Computed values

At the HSE06 level, the (010) surface plane of ZrCoSi (P2₁/m) (d_slab = 3.8 Å) (remark: doubtful) shows a calculated smallest direct gap of 0.454 eV.
According to DD-PBE0, YScIn2N4 (C2/m) (+2.4% biaxial strain in the (001) plane, other dimensions held) has a calculated smallest direct gap of 2.553 eV.
According to r²SCANh, Mg5Se4Te (R3m) has a calculated smallest direct gap of 2.635 eV.
According to rSCAN, Ruddlesden–Popper Sr₃Ti₂O₇ (I4/mmm) (+1.5% equibiaxial strain in (100)) has a calculated smallest direct gap of 2.647 eV.
Measurements on LaAlO3 (R-3c) find a band gap of 5.6 eV (single crystal, optical measurement). At the CAM-B3LYP level, rhombohedral lanthanum aluminum oxide (R3̄c) shows a calculated smallest direct gap of 8.862 eV.
At the DD-r²SCANH level, Te₂SeSO₈ (Cm) (+3% biaxial strain in (010), no Poisson relaxation) shows a calculated smallest direct gap of 5.397 eV.
At the HSE06+D3 level, C4H4N2O3 (P-1) (at 1.5 GPa) shows a calculated smallest direct gap of 3.797 eV.
At the HSE06 level, Li₃MoO₃F₃ (R3) (at 6 GPa) shows a calculated smallest direct gap of 5.793 eV.
According to HSE03, InAl₂As₃ (Cc) has a calculated smallest direct gap of 1.826 eV and a hole mass (harmonic mean over directions) of 0.212 m_e.
According to HSE06, Au2ZnSnS4 (I-42m) (on the lattice of Ag2ZnSnS4) has a calculated smallest direct gap of 0.337 eV.
At the revM06 level, CaSiTeO6 (P-6c2) (+4.5% uniaxial strain along [0001], other dimensions held) shows a calculated smallest direct gap of 7.586 eV.
According to N12, C₇H₈Se (P2₁) has a calculated smallest direct gap of 3.238 eV.
According to HSE06, ordered Cs₀.₅K₀.₅H (R3m) (in the RbKH₂ lattice) has a calculated smallest direct gap of 3.678 eV.
According to r²SCAN+D3(BJ), selenium(IV) oxide (P4₂/mbc) (-3% equibiaxial strain in (001)) has a calculated smallest direct gap of 4.219 eV.
According to PBEsol, the (0001) surface of Sr3As2 (P-3m1) (13.5 Å film) has a calculated smallest direct gap of 1.255 eV.
In the lab, unstrained MgSe (zinc blende, F-43m) shows a band gap of 4.05 eV (300 K). According to HSE06, rock-salt magnesium selenide (+1.5% equibiaxial strain in (110)) has a calculated smallest direct gap of 3.298 eV.